Bi substituting for Pb (site 2 of 2) in RbNaPb2As2 (space group P3m1) (1 in 8) was studied in r²SCAN, where its length of lattice vector a equals 4.307 Å, its unit-cell parameter c equals 12.07 Å, its average distance from the dopant site to its 3 nearest neighbors equals 2.811 Å and its atomic volume change ΔΩ/Ω0 equals 0.922 %.

BaSrRhGe (space group No. 160) was studied in r²SCAN, where its length of lattice vector a equals 4.345 Å, its unit-cell parameter c equals 25.89 Å, its ρ_calc equals 4.713 g cm⁻³, its average nearest-neighbour interatomic distance equals 2.886 Å and its shortest interatomic contact equals 2.509 Å.

Ba2InO3Cl (space group No. 129) was studied in r²SCAN, where its length of lattice vector a equals 4.238 Å, its unit-cell parameter c equals 15.07 Å, its ρ_calc equals 5.804 g cm⁻³ and its average nearest-neighbour interatomic distance equals 2.421 Å.

La2CuP2O (space group No. 12) (-1.5% biaxial strain in the (001) plane) was studied in r²SCAN, where its length of lattice vector a equals 14.88 Å, its lattice constant b equals 4.090 Å, its unit-cell parameter c equals 10.01 Å, its ρ_calc equals 5.876 g cm⁻³, its average nearest-neighbour interatomic distance equals 2.321 Å and its minimum first-shell distance around P equals 2.213 Å.

Within r²SCAN, Co3AgAl4 (space group P4/mmm) (at 1.5 GPa) is found to have a length of lattice vector a of 2.804 Å, a unit-cell parameter c of 12.60 Å, a ρ_calc of 6.582 g cm⁻³, an average nearest-neighbour interatomic distance of 2.480 Å, a minimum first-shell distance around Co of 2.428 Å and a d_max from Co to its first coordination shell of 2.455 Å.

Within r²SCAN, Ti3TaGa2N2 (space group P3m1) is found to have a length of lattice vector a of 3.001 Å, a unit-cell parameter c of 13.44 Å, a ρ_calc of 7.797 g cm⁻³ and an average nearest-neighbour interatomic distance of 2.260 Å.

blue bronze K3Mo10O30 was studied in optB88-vdW, where its length of lattice vector a equals 18.325 Å, its lattice constant b equals 7.579 Å, its unit-cell parameter c equals 9.938 Å and its unit-cell angle β equals 117.84 degrees.

ordered In0.5Al0.5P0.5Sb0.5 (space group No. 11) was studied in r²SCAN, where its length of lattice vector a equals 3.806 Å, its lattice constant b equals 4.969 Å, its unit-cell parameter c equals 9.813 Å, its ρ_calc equals 5.308 g cm⁻³, its average nearest-neighbour interatomic distance equals 2.582 Å and its interaxial angle β in the conventional cell equals 96.87 degrees.

Within r²SCAN, a Ga-on-In substitution (GaIn) in Zr2AgIn (space group No. 139) (1 in 8) is found to have a length of lattice vector a of 4.412 Å, a unit-cell parameter c of 8.505 Å, an average distance from the dopant site to its 12 nearest neighbors of 3.039 Å and an atomic volume change ΔΩ/Ω0 of -0.879 %.

As measured, Tb3Fe5O12 (Ia-3d) has a = 12.436 Å (garnet, 298 K). terbium iron garnet (Tb3Fe5O12) was studied in B3LYP, where its length of lattice vector a equals 12.505 Å.

Experiment gives Cs2Cd3Te4 (Ibam) a = 6.667, b = 13.01, c = 15.39 Å (diffraction, on the paper's own axes). Cs2Cd3Te4 (space group No. 72) was studied in HSEsol, where its length of lattice vector a equals 6.724 Å, its lattice constant b equals 13.109 Å and its unit-cell parameter c equals 15.363 Å.

Within r²SCAN, Cs3Nb2AsSe11 (space group No. 9) is found to have a length of lattice vector a of 15.453 Å, a lattice constant b of 14.160 Å, a unit-cell parameter c of 10.365 Å and a unit-cell angle β of 97.50 degrees.

LaLuSc2Se6 (space group P3m1) (-3% uniaxial strain along [1-100]) was studied in GGA-PBEsol, where its length of lattice vector a equals 4.347 Å, its unit-cell parameter c equals 14.67 Å, its ρ_calc equals 5.874 g cm⁻³, its average nearest-neighbour interatomic distance equals 2.726 Å, its minimum first-shell distance around La equals 2.850 Å and its d_max from La to its first coordination shell equals 3.347 Å.

In experiments on Mn2VGa (Fm-3m), a = 5.895 Å (polycrystal, 295 K, neutron diffraction). Heusler Mn2VGa (space group No. 225) was studied in GGA-PBE, where its length of lattice vector a equals 5.817 Å.

Within r²SCAN, a Cu-on-Fe substitution (CuFe) in FeIr4 (space group No. 12) (1 in 6) is found to have a length of lattice vector a of 8.496 Å, a lattice constant b of 3.829 Å, a unit-cell parameter c of 6.012 Å, an average distance from the dopant site to its 12 nearest neighbors of 2.704 Å and an atomic volume change ΔΩ/Ω0 of -0.103 %.

HfSnSe4 (space group No. 164) (+1% biaxial strain in the (0001) plane) was studied in r2SCAN+D3(BJ), where its length of lattice vector a equals 3.823 Å, its unit-cell parameter c equals 12.38 Å, its ρ_calc equals 6.500 g cm⁻³, its average nearest-neighbour interatomic distance equals 2.695 Å, its minimum first-shell distance around Sn equals 2.711 Å and its d_max from Sn to its first coordination shell equals 2.711 Å.

Within r2SCAN+rVV10, MnGeO2 (space group No. 36) is found to have a length of lattice vector a of 3.037 Å, a lattice constant b of 14.83 Å, a unit-cell parameter c of 4.709 Å, a ρ_calc of 4.999 g cm⁻³ and an average nearest-neighbour interatomic distance of 1.929 Å.

Within r²SCAN, LiTlCl2 (space group No. 63) (+1.5% biaxial strain in the (010) plane) is found to have a length of lattice vector a of 4.098 Å, a lattice constant b of 14.12 Å, a unit-cell parameter c of 7.207 Å, a ρ_calc of 4.496 g cm⁻³, an average nearest-neighbour interatomic distance of 2.589 Å and a minimum first-shell distance around Tl of 3.256 Å.

When Sr2In2O5 (Ima2) is measured, a = 15.84, b = 6.049, c = 5.81 Å (diffraction, on the paper's own axes). Within r²SCAN, brownmillerite Sr2In2O5 (space group Ima2) (+1% uniaxial strain along [001]) is found to have a length of lattice vector a of 15.80 Å, a lattice constant b of 6.054 Å, a unit-cell parameter c of 5.895 Å, a ρ_calc of 5.710 g cm⁻³, an average nearest-neighbour interatomic distance of 2.166 Å and a minimum first-shell distance around In of 2.026 Å.

Ti2TaAlIr4Co8 (space group No. 42) was studied in r²SCAN, where its length of lattice vector a equals 7.251 Å, its lattice constant b equals 7.609 Å, its unit-cell parameter c equals 14.80 Å, its ρ_calc equals 12.56 g cm⁻³ and its average nearest-neighbour interatomic distance equals 2.533 Å.

CoNi2Cu3Al6 (space group No. 6) (+1.5% biaxial strain in the (001) plane) was studied in GGA-PBEsol, where its length of lattice vector a equals 6.595 Å, its lattice constant b equals 2.935 Å, its unit-cell parameter c equals 8.146 Å, its ρ_calc equals 5.925 g cm⁻³, its average nearest-neighbour interatomic distance equals 2.494 Å and its minimum first-shell distance around Ni equals 2.470 Å.

In the lab, SmPd2Al3 (P6/mmm) shows a = 5.413, c = 4.2 Å (diffraction). Within RPBE, SmPd2Al3 (space group No. 191) is found to have a length of lattice vector a of 5.490 Å and a unit-cell parameter c of 4.262 Å.

Within HSE06+D3, ordered Ga0.875Al0.125Te0.125Se0.875 (space group No. 156) (+0.5% uniaxial strain along [1-100]) is found to have a length of lattice vector a of 3.811 Å, a unit-cell parameter c of 33.09 Å, a ρ_calc of 4.782 g cm⁻³, an average nearest-neighbour interatomic distance of 2.468 Å, a minimum first-shell distance around Te of 2.593 Å and a d_max from Te to its first coordination shell of 2.595 Å.

Within r²SCAN, MgTi5 (space group No. 187) (at 15 GPa) is found to have a length of lattice vector a of 2.833 Å, a unit-cell parameter c of 13.74 Å, a ρ_calc of 4.583 g cm⁻³, an average nearest-neighbour interatomic distance of 2.751 Å, a minimum first-shell distance around Mg of 2.833 Å and a d_max from Mg to its first coordination shell of 2.940 Å.

CoNi2Cu3 (space group No. 6) was studied in GGA-PBEsol, where its length of lattice vector a equals 4.292 Å, its lattice constant b equals 2.476 Å, its unit-cell parameter c equals 6.107 Å, its ρ_calc equals 9.389 g cm⁻³, its average nearest-neighbour interatomic distance equals 2.447 Å and its mean separation ⟨d⟩ between cobalt and its 12 closest neighbors equals 2.475 Å.

inverse spinel NFO (space group No. 74) was studied in PBE0, where its length of lattice vector a equals 5.914 Å, its lattice constant b equals 5.892 Å and its unit-cell parameter c equals 8.303 Å.

Measurements on Cs2TlAgBr6 (Fm-3m) find a = 11.08 Å. Within rVV10, double perovskite Cs2TlAgBr6 is found to have a length of lattice vector a of 11.217 Å.

Experiment gives YVO4 (I41/amd) a = 7.12, c = 6.29 Å (zircon). YVO4 (space group I41/amd) was studied in r2SCAN0, where its length of lattice vector a equals 7.088 Å and its unit-cell parameter c equals 6.253 Å.

Measurements on Nd2Zr2O7 (Fd-3m) find a = 10.674 Å (pyrochlore, 290 K, synchrotron powder XRD). Nd2Zr2O7 (space group Fd-3m) was studied in BEEF-vdW, where its length of lattice vector a equals 10.796 Å.

CaCo2As2 (space group P4/nmm) was studied in GGA-PBEsol, where its length of lattice vector a equals 4.052 Å, its unit-cell parameter c equals 9.347 Å, its ρ_calc equals 6.659 g cm⁻³, its average nearest-neighbour interatomic distance equals 2.480 Å and its shortest interatomic contact equals 2.315 Å.

In4As2NP (space group Cm) (+2% uniaxial strain along [001]) was studied in r²SCAN, where its length of lattice vector a equals 15.09 Å, its lattice constant b equals 4.057 Å, its unit-cell parameter c equals 7.207 Å, its ρ_calc equals 5.583 g cm⁻³, its average nearest-neighbour interatomic distance equals 2.398 Å and its minimum first-shell distance around As equals 2.566 Å.

A Ta-on-Ti substitution (TaTi) in A15 Ti3Pt (1 in 24) was studied in r²SCAN, where its length of lattice vector a equals 5.028 Å, its average distance from the dopant site to its 14 nearest neighbors equals 2.930 Å and its atomic volume change ΔΩ/Ω0 equals 0.326 %.